| Crystal | Space group | Case | experiment | Functional | Remark | Atomic volume [Å3/atom] |
|---|---|---|---|---|---|---|
| strontium manganese fluoride SrMnF6 | R-3m | - | - | DFT (r2SCAN) | - | 12.4 |
| Nd2GaSe | Cmcm | - | - | r2SCAN+rVV10 | - | 26.3 |
| cesium antimonide Cs2Sb | Pnma | - | volume 46.27 Å³/atom (diffraction) | r2SCAN+rVV10 | - | 47.2 |
| intermetallic Ti3NbCo4 | R-3m | - | - | DFT (r2SCAN) | doubtful | 13.7 |
| intermetallic Nb5CdGa3 | P6_3/mcm | - | - | r2SCAN+rVV10 | - | 16.9 |
| MnTeO3 | Pnma | - | - | r2SCAN+U | - | 13.1 |
| CoNa2Cl2F2 | C2/m | - | - | r2SCAN+U | - | 17.2 |
| intermetallic Ta4CuAg3Al4 | P2/m | - | - | HSEsol | - | 15.5 |
| lanthanum gold sulfide LaAuS2 | Pnnm | - | - | SevenNet-l3i5 (machine-learned potential) | - | 26.3 |
| intermetallic CoNi | P4/nmm | - | - | DFT (r2SCAN) | - | 10.6 |
| RbFeMo2O8 | P-3 | - | - | r2SCAN+U | - | 17.2 |
| rubidium magnesium antimonide RbMg4Sb3 | P4/mmm | - | - | DFT (r2SCAN) | - | 31.3 |
| intermetallic RbKCdPb | Ama2 | - | - | DFT (r2SCAN) | - | 41.0 |
| Cu2ZnGaAlSe5 | P1 | - | - | DFT (r2SCAN) | - | 21.9 |
| wurtzite CdSe | P63mc | +2% biaxial strain in the (10-10) plane | unstrained CdSe (P63mc): volume 28.05 Å³/atom (diffraction) | vdW-DF | - | 31.5 |
| WPt2Ni | Pmmm | - | - | PET-OMat-S (machine-learned potential) | - | 14.4 |
| NiPd8Pt2 | C2/m | - | - | DFT (r2SCAN) | - | 14.7 |
| indium tantalum oxide InTaO4 | F-43m | - | InTaO4 (P2/c): volume 11.98 Å³/atom (diffraction) | hybrid DFT (HSE06) | - | 29.2 |
| molybdenum chromium aluminum carbide MoCr3Al2C2 | P3m1 | - | - | DFT (PBEsol) | - | 11.4 |
| Sn2In6Ag2AuCu5 | Fmm2 | -1.2% biaxial strain in the (010) plane | - | DFT (r2SCAN) | - | 18.9 |
| Sc4Po3Te | Pm-3m | - | - | hybrid DFT (HSE06) | - | 26.9 |
| intermetallic Ag4In2Ga | P3m1 | - | - | DFT (r2SCAN) | - | 19.1 |
| zinc chromium fluoride ZnCrF6 | R-3 | - | - | DFT (PBEsol) | doubtful | 12.2 |
| Mo3TiC2Sn2 | P3m1 | - | - | DFT (r2SCAN) | - | 14.8 |
| cesium sodium mercury telluride CsNaHgTe2 | I-4m2 | - | - | r2SCAN+rVV10 | - | 35.3 |
| Pd6GaSb | P4/mmm | - | - | DFT (r2SCAN) | - | 15.4 |
| magnesium hafnium zirconium nitride Mg3Hf2ZrN6 | C2/m | - | - | DFT (r2SCAN) | - | 11.3 |
| bismuth zinc iron telluride Bi2ZnFeTe5 | P-1 | - | - | r2SCAN+rVV10 | - | 31.8 |
| moncheite (PtTe2) | - | - | volume 24.43 Å³/atom (diffraction) | r2SCAN+D4 | - | 25.1 |
| D022 Pt3V | - | spins alternating (110) planes | Pt3V (I4/mmm): volume 14.36 Å³/atom (diffraction) | DFT (PBEsol) | - | 14.4 |
| C13H10O3S4 | P-1 | - | - | r2SCAN+rVV10 | - | 11.7 |
| cadmium zinc sulfide Cd2ZnS3 | Imm2 | - | - | DFT (r2SCAN) | - | 23.3 |